YLaAl4 (space group F-43m, cubic) by PET-OMAD-S (machine-learned potential) → cell volume per atom 20.7 Å3/atom
GaAl2InN2Sb2 (space group Pm, monoclinic) by r2SCAN+D3(BJ)+SOC → cell volume per atom 19.4 Å3/atom
AgCu5Sc4 (space group Amm2, orthorhombic) by MACE-MPA-0 (machine-learned potential) → cell volume per atom 16.7 Å3/atom
Ga2TeSe2 (space group P1, triclinic), (001) biaxial strain, ε = +1.2% by SevenNet-l3i5+D3(BJ) (machine-learned potential) → cell volume per atom 27.3 Å3/atom; vs experiment: unstrained Ga2TeSe2 (I41md): volume = 28.26 Å³/atom (diffraction)
MnCoLiO4 (space group Imma, orthorhombic) by DFT (r2SCAN) → cell volume per atom 9.2 Å3/atom
Ni4PdCo (space group P3m1, trigonal), -1.2% strain applied along the [11-20] axis by DFT-PBEsol → cell volume per atom 11.2 Å3/atom
Al2RhRu2Ta (space group P4mm, tetragonal) by WC → cell volume per atom 14.3 Å3/atom
Mo2Ru3Nb4 (space group P-3m1, trigonal) by MACE-MPA-0 (machine-learned potential) → cell volume per atom 16.2 Å3/atom